First-principles data

Task: estimate the r²SCAN+rVV10 result for Fr3TiTe3 (C2/m).
Answer: cell volume per atom 46.4 Å3/atom

Q: What does r2SCAN meta-GGA give for Cr3Ga2Mn (P4mm, #99)?
A: The cell volume per atom is 14.0 Å3/atom.

Q: What does vdW-DF3-opt2 give for DyHO (R-3m, #166)?
A: The cell volume per atom is 12.5 Å3/atom.

Task: estimate the DFT (PBEsol) result for orthorhombic Ba2In2O5 (+2% biaxial strain parallel to (001)).
Answer: cell volume per atom 17.2 Å3/atom
When unstrained Ba2In2O5 (Ima2) is measured, the volume is 16.97 Å³/atom (diffraction).

Task: estimate the r2SCAN meta-GGA result for FeKN3Np (P-1, #2).
Answer: cell volume per atom 17.5 Å3/atom

Q: What does r²SCAN+D3(BJ)-ATM give for C4H8N2O2Se (P-1, #2) (at p = 3 GPa)?
A: The cell volume per atom is 8.4 Å3/atom.

Task: estimate the r2SCAN meta-GGA result for Mn4Ti5V (P4/mmm, #123).
Answer: cell volume per atom 14.8 Å3/atom

Task: estimate the r2SCAN meta-GGA result for Gd2O15W4 (P2_1/c, #14).
Answer: cell volume per atom 16.3 Å3/atom

Task: estimate the r2SCAN meta-GGA result for CsKCdH4 (Cmcm).
Answer: cell volume per atom 21.9 Å3/atom

Q: What does MS-PBEl give for Ga2InPt2Sc (P-3m1, #164)?
A: The cell volume per atom is 17.2 Å3/atom.

Task: estimate the r2SCAN meta-GGA result for Au2ScSi2 (I4/mmm, #139).
Answer: cell volume per atom 17.6 Å3/atom

Task: estimate the r2SCAN meta-GGA result for BFeTa4 (P4/mcc, #124).
Answer: cell volume per atom 14.7 Å3/atom